Simulation summary

When CoRu<sub>2</sub>Fe intermetallic (P4/mmm) is calculated with PBEsol, the volume per atom is 12 Å^3/atom.

We ran HSE03 on TiAs (titanium arsenide) (P6<sub>3</sub>/mmc) (at 2.5 GPa) and found that its volume per atom is 17 Å^3/atom.

When Cs<sub>6</sub>H<sub>3</sub>ClF<sub>2</sub> (C2/m) is calculated with r²SCAN+rVV10, the volume per atom is 31 Å^3/atom.

When Al4PAs3 (Amm2) (at 6 GPa) is calculated with WC, the volume per atom is 21 Å^3/atom.

We ran PET-MAD-S 1.6 (machine-learned potential) on ZrAuAg2 (Pmm2) (remark: doubtful: it relaxed to a cell whose proportions differ from the given one's by over 8%) and found that its volume per atom is 19 Å^3/atom.

When HfZnNi intermetallic (I4mm) is calculated with r²SCAN+rVV10, the volume per atom is 15 Å^3/atom.

When TiFe<sub>4</sub>Ir intermetallic (F-43m) is calculated with MACE-MPA-0 (machine-learned potential), the volume per atom is 13 Å^3/atom.

Experimentally, Cs2AgNbS4 (Fddd) has a volume of 32.21 Å³/atom (diffraction). We ran r²SCAN+rVV10 on Cs2AgNbS4 (Fddd) and found that its volume per atom is 31 Å^3/atom.

We ran r2SCAN on MgRhZn intermetallic (Imma) and found that its volume per atom is 16 Å^3/atom.

We ran PBEsol on YInRu2O7 (Imma) (remark: not the ground state; doubtful) and found that its volume per atom is 11 Å^3/atom.

We ran HISS on AuCuHgSiS<sub>4</sub> (I-4) and found that its volume per atom is 20 Å^3/atom.

When Al<sub>2</sub>Si<sub>2</sub>O<sub>7</sub> (C2/m) is calculated with r2SCAN, the volume per atom is 10 Å^3/atom.

In the lab, unstrained NiMn (Pm-3m) shows a volume of 13.23 Å³/atom (diffraction). We ran PET-OMat-S (machine-learned potential) on B2 NiMn (-1% uniaxial strain along [001]) and found that its volume per atom is 12 Å^3/atom.

We ran PBEsol on LaLu2Zn (P4mm) and found that its volume per atom is 26 Å^3/atom.

Experimentally, La2Cu2In (P4/mbm) has a volume of 24.39 Å³/atom (diffraction). We ran r2SCAN on La<sub>2</sub>Cu<sub>2</sub>In intermetallic (Cmmm) and found that its volume per atom is 24 Å^3/atom.

We ran LDA on the titanium thallium nitride Ti3TlN (Pm-3m) and found that its volume per atom is 14 Å^3/atom.